Ga4TeSeS2 [#6], atomically thin sheet, 2 monolayers by HSE06+D3 -> cleavage energy 0.19 J/m2
MgTiN2 [R-3m] by HSE06 + spin-orbit coupling -> undoped conductivity over relaxation time (a, 600 K) 4.5e-05 ×10¹⁸ per Ω m s, undoped conductivity over relaxation time (a, 900 K) 0.0054 ×10¹⁸ per Ω m s, undoped conductivity over relaxation time (c, 600 K) 2.1e-05 ×10¹⁸ per Ω m s, undoped conductivity over relaxation time (c, 900 K) 0.0028 ×10¹⁸ per Ω m s
CuNiCr2O8 [#12] by r2SCAN+U -> theoretical least direct gap 0.66 eV
SrCa2WO6 [#146], absolute temperature 300 K by r2SCAN -> lattice thermal conductivity (a) 3.8 W/(m K), lattice thermal conductivity (b) 3.8 W/(m K), lattice thermal conductivity (c) 3.3 W/(m K)
CaZn11Si [#12] by r2SCAN -> plasma frequency 5.53 eV, rms Fermi velocity 9.27 ×10⁵ m/s, resistivity times mean free path 16.0 ×10⁻¹⁶ Ω m², lowest plasma frequency 4.94 eV, highest plasma frequency 6.55 eV, resistivity times mean free path along best axis 11.9 ×10⁻¹⁶ Ω m²
NaTiO(PO4) [#14] by r2SCAN -> quadrupole coupling size (Ti) 65.7 MHz, highest NQR line (Ti) 14.0 MHz, field gradient Vzz (P) -0.58 ×10²¹ V/m², field gradient's asymmetry (P) 0.58
Cu2ZrGa [#225] by r2SCAN -> states at the Fermi level 0.28 per eV per atom
NaClO3 [P213] by r2SCAN (remark: signs depend on the cell's orientation) -> piezoelectric strain coefficient (d14) -0.4 pC/N; vs observed: piezoelectric coefficient d14 2.03 pC/N (single crystal)
Nb4S3Se5 [#156], under uniaxial strain of +2.4% in the [1-100] direction by r2SCAN+D3(BJ) -> lattice constant c 25.23 Å, density 5.543 g/cm³, mean distance to the nearest neighbour 2.536 Å, shortest distance from Se to its first shell of neighbours 2.588 Å, longest distance from Se to its first shell of neighbours 2.631 Å, mean transverse strain -0.520 %
TiFeCoZn [#47] by r2SCAN -> resistivity times mean free path along worst axis 39.3 ×10⁻¹⁶ Ω m²
Au6ZnGa2 [C2/m] by r2SCAN -> electrons per atom (filled shells, Ga 4p) 2.3, band centre from the Fermi level (filled shells, Ga 4p) -3.93 eV
non-crystalline SiBOxNy (Si:B = 65:35, O:N = 35:65) by r2SCAN+rVV10 (remark: a learned potential made the glass) -> mean Born charge (B) 2.06 e, mean Born charge (N) -2.17 e, mean Born charge (O) -1.84 e, mean Born charge (Si) 3.25 e
HoPO4 [I41/amd] by PBEsol -> lattice constant a 6.857 Å, lattice constant c 5.975 Å; vs observed: a = 6.877, c = 6.018 Å (diffraction)
Ag2Mg3Br8 [#12] by r2SCAN+rVV10 -> volume 26.5 Å³/atom
TiMoC [#109], (110) facet, film thickness 4.5 Å by PET-OMat-S (machine-learned potential) -> surface energy 2.63 J/m2
Cs3(B12H12)Cl [#166] by r2SCAN shifted to the HSE06 gap -> refractive index at long wavelengths 1.75, electronic permittivity 3.05, refractive index at 589 nm 1.77, birefringence at long wavelengths 0.003, birefringence at 589 nm 0.003, Abbe number 44